Calculated properties

At the CHGNet 0.3.0+D3(BJ) (machine-learned potential) level, rhombohedral SrNiF6 (space group R-3) shows a V/N of 13.5 Å3/atom. As measured, SrNiF6 (R-3m) has a volume of 12.02 Å³/atom (diffraction).

According to r2SCAN, LaNi2In (space group P63/mmc) has a V/N of 20.0 Å3/atom.